Computed values

At the DFT (r2SCAN) level, Pu2P3N7 in P21212 shows a mean electron mass of 11.00 electron masses.
According to r2SCAN with HSE06 band edges, antisite Cu on the Zr sublattice in KCuZrSe3 in Cmcm (at the allowed chemical potentials that minimize its formation energy) (remark: further charges may be stable) has a formation energy with Fermi level at valence band top (charge -2) of 1.54 eV and a formation energy with Fermi level at valence band top (charge -3) of 2.00 eV.
At the DFT (r2SCAN) level, V5Te4 in C2/m shows a bulk over shear modulus of 1.39, a longitudinal sound speed of 3.98 km/s, a transverse sound speed of 2.41 km/s, a mean sound speed of 2.67 km/s, a Debye temperature of 283 K and a minimum lattice thermal conductivity of 0.62 W/(m K).
At the DFT (PBEsol) level, ordered Sc0.25Ga0.5Al0.25N in I-4 shows a mean electron mass of 0.38 electron masses.
According to r2SCAN+U+rVV10, K2LiCoCl6 in P-3m1 has an energy above hull of 38 meV/atom and a density of 2.60 g/cm³.
According to MVS, Cd3HgZn2Te6 in P3m1 (under an applied pressure of 1 GPa) has a computed smallest direct gap of 1.919 eV.
According to hybrid DFT (HSE06), CsKSiSe2S in C2/m has a computed band gap of 3.44 eV.
According to DFT (r2SCAN), LaLu3S6 in P21/m has a bulk modulus of 79 GPa.
According to PET-MAD-S 1.6 (machine-learned potential), a neutral Sc monovacancy (next to 3 P and 3 S) in Sc6P2S3O in P-1 (36-site supercell, all Δμ = 0 relative to the elemental phases) has a defect formation energy of 2.66 eV.
At the DFT (r2SCAN) level, LiErSeS in R3m shows an energy of formation of -2.04 eV per atom.
According to DFT (r2SCAN), K5Hf2F13 in C2/m (remark: without LO-TO splitting) has a top optical phonon of 556 cm⁻¹.
When Cs2Sb (Pnma) is measured, a = 15.985, b = 6.319, c = 10.995 Å (diffraction, on the paper's own axes). At the r2SCAN+D3 level, Cs2Sb in Pnma shows a lattice constant a of 16.134 Å, a lattice constant b of 6.374 Å and a lattice constant c of 11.164 Å.
At the DFT (r2SCAN) level, Mn5Ru3 in Pmmm shows a permittivity at 633 nm (ε1) of 1.5 and a permittivity at 633 nm (ε2) of 21.
At the DFT (r2SCAN) level, CoNiGa2 in Fm-3m shows a density of 8.94 g/cm³, an energy above competing phases of 34 meV/atom, a cohesive energy of 4.03 eV/atom and a states at Fermi level of 0.23 per eV per atom.
According to DFT (r2SCAN), HgGa4Sb4Te in Cm has a volume of 30.0 Å³ per atom.
According to PBEsol+DMFT, the (110) surface of Hf4ZrCo5 in P4/mmm (4.4 Å film) has a largest lasting moment of a d shell in the paramagnet of 0.119 μB, a largest instantaneous moment of a d shell of 1.428 μB and a mass enhancement of the quasiparticles of 1.179.
According to r2SCAN+U and HSE06, SrZnNiF6 in P-31c has a highest polar longitudinal frequency of 488 cm-1.
According to r2SCAN+rVV10, cubic Ir3Ge7(110) on cubic CdSe(110) (remark: this method failed a lab check: work of separation) has a work of separation of 1.08 J/m².
According to DFT (r2SCAN), delta-LiAlO2 has a mean electron mass of 0.47 electron masses.
According to vdW-DF2, Ti6W3Co2Ni in Cmmm has a Poisson's ratio (Hill average) of 0.356, a longitudinal speed of sound in a polycrystal of 5.007 km/s, a transverse speed of sound in a polycrystal of 2.366 km/s and an elastic Debye temperature of 317.7 K.
According to EV93, RbCdCl2Br in P4/mmm (-1% uniaxial strain along [001]) has a computed band gap of 2.01 eV.
According to DFT (r2SCAN), the O 1s core level of Gd3BiO3 in C2/m (reference: IrO2, in space group 136) has a binding energy from the valence band top of 530.81 eV, a binding energy shift of 0.81 eV, an initial state part of the shift of -0.06 eV and a screening part of the shift of 0.87 eV.
At the DFT (r2SCAN) level, Hf2TiC3 in P-3m1 shows a highest phonon frequency of 713 cm-1, a mean phonon frequency of 385 cm-1, a Debye temperature of the mean phonon frequency of 738 K, a widest phonon gap of 91 cm-1, a zero point energy of 71.5 meV/atom and an isochoric specific heat at 298 K of 0.250 J/(g K).
At the r2SCAN + spin-orbit coupling level, ordered MgHf0.5Zr0.5N2 in P2/m shows a undoped conductivity over relaxation time (best conducting, 900 K) of 0.0016 ×10¹⁸ per Ω m s, a undoped conductivity over relaxation time (second, 900 K) of 0.0016 ×10¹⁸ per Ω m s and a undoped conductivity over relaxation time (third, 900 K) of 0.0015 ×10¹⁸ per Ω m s.